DFT results

Task: estimate the r2SCAN+U+rVV10 result for MnPO4 (space group C2/c).
Answer: D_calc 3.41 g/cm³ and decomposition energy ΔEd (compound minus competing phases) 48 meV atom⁻¹
In experiments on MnPO4 (purpurite, Pnma), the density is 3.4 g/cm³.

Task: estimate the r2SCAN, from the optical spectrum result for hexagonal BaPtSi (space group P63/mmc, hexagonal).
Answer: plasma frequency of the conduction electrons 4.76 eV

Q: What does r2SCAN+rVV10 give for tetragonal La4O4PoSe (space group P4/mmm, tetragonal)?
A: The formation energy from the elements is -3.3 eV atom⁻¹.

Q: What does PBE give for rhombohedral Cu4Hf3O8 (space group R-3m, rhombohedral)?
A: The total magnetic moment per atom is 0.0 μB per atom.

Task: estimate the PET-OMat-S (machine-learned potential) result for rhombohedral Fe4Si3Sn (space group R3, rhombohedral).
Answer: Voigt–Reuss–Hill shear modulus 87.35 GPa, Hill-averaged Young's modulus 219.6 GPa, elastic stiffness c11 273.4 GPa, elastic stiffness c12 96.48 GPa, elastic stiffness c13 87.64 GPa and elastic stiffness c33 267.2 GPa

Q: What does PBEsol give for platinum (Pt) (+3.6% shear strain between [110] and [001])?
A: The e-ph coupling constant is 0.551 and the mean free path of electrons at 300 K is 5.994 nm.
Experiment gives unstrained Pt (Fm-3m) an electron–phonon coupling constant of 0.6 (empirical, from tunnelling, Tc and specific heat).

Task: estimate the r2SCAN+rVV10 result for orthorhombic mercurous chloride (HgCl) (space group Cmcm, orthorhombic).
Answer: formation energy from the elements -0.7 eV atom⁻¹
Experimentally, Hg2Cl2 (I4/mmm) has a formation enthalpy of -265.22 kJ/mol, or -0.68721 eV/atom (298 K).

Task: estimate the PBEsol result for rhombohedral copper indium sulfide (CuInS2) (space group R-3m, rhombohedral).
Answer: V/N 22 Å³ per atom
In the lab, CuInS2 (I-42d) shows a volume of 21.04 Å³/atom (diffraction).

Q: What does r2SCAN+U give for rhombohedral B2NiO6Sn (space group R-3, rhombohedral)?
A: The shear modulus μ is 92 GPa and the Young modulus is 236 GPa.

Task: estimate the r²SCAN result for Ba3Ga2Ge4O14 (space group P321).
Answer: calculated band gap Eg 3.2 eV

Q: What does r2SCAN+D4 give for tetragonal GaIO (space group P4/nmm, tetragonal)?
A: The D_calc is 5.29 g/cm³ and the decomposition energy ΔEd (compound minus competing phases) is 151 meV atom⁻¹.

Task: estimate the r²SCAN result for tetragonal Cr3S4 (space group I41/amd, tetragonal).
Answer: maximum local magnetic moment 3.24 μB, saturation magnetic polarisation Js 0.92 T, unsigned degree of spin polarisation at EF 100 % and min(E_non-FM) − EFM 54 meV per magnetic atom
In the lab, Cr3S4 (monoclinic, C2/m) shows an ordered moment of 2.3 μB (for Cr, neutron diffraction).

Q: What does r²SCAN give for tetragonal HgS2Zn (space group I-42d, tetragonal) (remark: the crystal is unstable)?
A: The energy released on O2 uptake is 3.74 eV per molecule.

Q: What does r²SCAN give for tetragonal Pt2Y2Zr (space group P4/mbm, tetragonal)?
A: The V/N is 23 Å³ per atom.

Task: estimate the G0W0 from r2SCAN, before the exciton result for rhombohedral cesium trifluoride (CsF3) (space group R-3m, rhombohedral).
Answer: calculated fundamental gap from G0W0 without electron–hole interaction 6.41 eV

Q: What does PBEsol+DMFT at 600 K give for NaMnF4 (space group C2/m) (double counting: following, kelvin: 600)?
A: The spectral weight on magnetic ions normalised to the total at the poorer edge of the DMFT energy gap, assigned 0 if there is no gap or a broad band sets it is 81 %.

Task: estimate the r²SCAN result for NaFe2As2 (space group I4/mmm).
Answer: maximum local magnetic moment 2.88 μB, saturation magnetic polarisation Js 0.00 T and unsigned degree of spin polarisation at EF 0.0 %

Task: estimate the PBEsol result for hexagonal AlCNbTi (space group P-6m2, hexagonal).
Answer: lowest ω_opt(Γ) (< 0 if imaginary) 89.72 1/cm, phonon-limited in-plane resistivity ρab at 300 K 18.71 μΩ-cm, c-axis electron-phonon resistivity at 300 K 37.18 μΩ-cm, e-ph coupling constant 0.218 and mean free path of electrons at 300 K 10.13 nm
Experimentally, AlCNbTi (P63/mmc) has a resistivity of 78 μΩ cm (300 K).

Q: What does r²SCAN give for monoclinic F3HgRb (space group P21, monoclinic)?
A: The V/N is 25 Å³ per atom.
Experimentally, F3HgRb (Pm-3m) has a volume of 17.86 Å³/atom (diffraction).

Task: estimate the r²SCAN result for sodium chloride (NaCl) (+1.5% biaxial strain in the (001) plane).
Answer: lowest ω_opt(Γ) (< 0 if imaginary) 160.7 1/cm

Task: estimate the r2SCAN+D4 result for Mo2O5Cl2 (space group C2/m).
Answer: D_calc 3.49 g/cm³ and decomposition energy ΔEd (compound minus competing phases) 9 meV atom⁻¹

Task: estimate the r2SCAN+rVV10 result for monoclinic ClF4H4K (space group P2, monoclinic).
Answer: total magnetic moment per atom 0.0 μB per atom

Task: estimate the r2SCAN+rVV10 result for monoclinic AlO4W (space group C2/m, monoclinic).
Answer: formation energy from the elements -2.8 eV atom⁻¹

Q: What does r²SCAN give for tetragonal B4Ir4Lu (space group P42/n, tetragonal)?
A: The formation energy from the elements is -0.5 eV atom⁻¹.